formula & space group & case & method & remark & result & measured \\
\hline
BeTe (001)–Ag interface & - & - & r²SCAN & - & interface energy 0.752 J/m² & - \\
C$_2$HN$_3$ & #36 & 600 K & r²SCAN & - & cubic forces at classical thermal displacements percent of harmonic 12; four phonon percent of heat carrying phonons scattering 12 & - \\
O8 Si2 V3 & #7 & 600 K & r2SCAN+U & - & lattice thermal conductivity (a) 7.1 W/(m K); lattice thermal conductivity (b) 7.1 W/(m K); lattice thermal conductivity (c) 7.0 W/(m K) & - \\
Li3Nb4O12 & P1 & - & r²SCAN & - & elastic constant (C11) 163 GPa; elastic constant (C12) 50.7 GPa; elastic constant (C13) 69.8 GPa; elastic constant (C22) 158 GPa; elastic constant (C23) 55.4 GPa; elastic constant (C33) 213 GPa & - \\
C$_{12}$H$_{16}$GaNO$_5$W & #2 & - & r2SCAN+rVV10 & - & electrons per atom (filled shells, O 2p) 4.4; band centre from the valence band top (filled shells, O 2p) -6.15 eV & - \\
AgMnAs2O7 & C2 & - & r2SCAN+U & - & mean spins with what they induce (Mn) 4 μB & - \\
Ag2 Be1 S4 Sn1 & #82 & Sn-on-Ag antisite defect, 2c position, (x, y, z) = (0, 0.5, 0.25), growth chemical potentials minimizing the defect's E$_{form}$ & r2SCAN with HSE06 band edges & - & formation energy with Fermi level in mid gap 1.41 eV & - \\
spinel ZnCr$_2$Se$_4$ & - & - & PBE0 & - & spin moment of Cr 2.99 μB & ordered moment = 3 μB (for Cr, 4.2 K) \\
PbB2O3F2 & P31m & - & r²SCAN & - & rms displacement along one axis at 298 K (Pb) 0.089 Å; rms displacement along one axis at 298 K (B) 0.072 Å; rms displacement along one axis at 298 K (O) 0.080 Å; rms displacement along one axis at 298 K (F) 0.091 Å & - \\
Cs2RuO4 & Pnma & - & r²SCAN & - & rms displacement at 298 K (Cs, a) 0.147 Å; rms displacement at 298 K (Cs, b) 0.166 Å; rms displacement at 298 K (Cs, c) 0.162 Å; rms displacement at 298 K (Ru, a) 0.124 Å; rms displacement at 298 K (Ru, b) 0.134 Å; rms displacement at 298 K (Ru, c) 0.127 Å & - \\
Dy6 Fe1 Te2 & #189 & - & r2SCAN+rVV10 & - & electrons per atom (filled shells, Te 5p) 4.3; band centre from the Fermi level (filled shells, Te 5p) -4.48 eV & - \\
B31 nickel monosilicide & - & - & GGA-PBEsol & - & density 6.11 g/cm³; energy above competing phases -41 meV/atom; states at Fermi level 0.25 per eV per atom & density = 5.86 g/cm³ (B31 (MnP type)) \\
Al5 Co4 Nb1 & #123 & - & r²SCAN & - & magnetic moment 0.00 μB/atom & - \\
Ca6 Mg5 Sr1 & #65 & - & r²SCAN & - & width of hyperbolic range 0.00 eV; mean interband ε2 from 800 to 2500 nm 30 & - \\
In4 O12 Sn3 & #1 & Zr atom occupying an In lattice site, crystallographic site 1a located at 0, 0, 0 & HSE & further charges may be stable & transition level above valence band (+1/0) 2.75 eV; transition level below conduction band (+1/0) 0.00 eV & - \\
Cr1 Fe3 O24 P6 Sn2 & #146 & - & r2SCAN+U & - & electron mass (in the ab plane) 33 m_e & - \\
Bi (0001) bonded to 4H-type SiC (10−10) & - & - & r2SCAN+rVV10 with HSE06 band edges & - & electron barrier 1.41 eV & - \\
ordered V$_3$Mo$_{0.5}$W$_{1.5}$ & #38 & at the lattice parameters of Nb$_6$MoW$_3$ & r2SCAN+D3(BJ) & - & density of states within about 0.2 eV of the Fermi level 1.296 states/eV per atom & - \\
Pt2 S6 V1 & #2 & - & r2SCAN+rVV10 & - & bulk modulus 44 GPa & - \\
Ag6 Ca1 Ge2 & #123 & - & r²SCAN & - & wavelength (dip in reflectance) 600 nm; reflectance (dip in reflectance) 58 % & - \\
LuPO4 & P4/nbm & - & mBEEF & - & volume 10.4 Å³/atom & LuPO4 (I41/amd): volume = 11.44 Å³/atom (298 K, diffraction) \\
Pb4Cd2O4BrCl3 & P1 & -0.75% biaxial strain in the (010) plane & rVV10 & - & volume 22.4 Å³/atom & - \\
chalcopyrite copper gallium telluride & - & - & r²SCAN & - & hydrostatic piezoelectric coefficient 0.0 pC/N; largest piezoelectric shear coefficient 3.3 pC/N; largest coupling of a shear thickness vibration 0.3 % & - \\
ScCmCl$_6$ & #5 & - & r2SCAN+rVV10 shifted to the HSE06 gap & - & onset of direct absorption at 1 per μm 5.23 eV; computed onset above band gap 0.25 eV; onset of direct absorption at 10 per μm 5.52 eV; direct absorption at 589 nm 0.00 per μm; efficiency of an ideal solar cell 0.5 μm thick by direct absorption 0.0 % & - \\
B4 Co4 Mg1 Sc1 & #123 & - & r²SCAN & - & mean Bader charge (Sc) 1.68 e; mean Bader charge (Mg) 1.66 e; mean Bader charge (Co) -0.26 e; mean Bader charge (B) -0.58 e & - \\
Au1 Ba1 Ce1 Se3 & #63 & - & r2SCAN+rVV10 & - & electrons per atom (filled shells, Ba 5p) 6.0; band centre from the valence band top (filled shells, Ba 5p) -13.77 eV; electrons per atom (filled shells, Ce 5d) 1.9; electrons per atom (filled shells, Ce 4f) 1.3; band centre from the valence band top (filled shells, Ce 4f) -0.24 eV; electrons per atom (filled shells, Au 5d) 9.6 & - \\
calcium zirconate & #148 & 600 K & r²SCAN & - & frequency below which heat is carried in 100 nm grains (50%) 90 cm-1; frequency below which heat is carried in 100 nm grains (90%) 241 cm-1 & - \\
Co1 Mn2 Na2 S6 & #12 & - & r²SCAN & - & states at the Fermi level per eV per atom of its element (Co 3d) 0.21; states at the Fermi level per eV per atom of its element (Mn 3d) 0.50; states at the Fermi level per eV per atom of its element (S 3p) 0.30 & - \\
Ge3 S4 Sc8 Se1 & #166 & - & r²SCAN & - & volume 19.4 Å³/atom & - \\
Hf1 K2 Sc2 Te6 & #12 & - & r2SCAN+rVV10 & - & nearest neighbours (Hf–Te) 2.89 Å; nearest neighbours (Sc–Te) 2.93 Å; nearest neighbours (K–Te) 3.45 Å & - \\
defect chalcopyrite mercury gallium telluride & #82 & - & r²SCAN & - & shear modulus 18 GPa; Young's modulus 45 GPa & - \\
Cu1 Sc2 Zn1 & #123 & - & r²SCAN & - & formation energy -0.34 eV/atom & - \\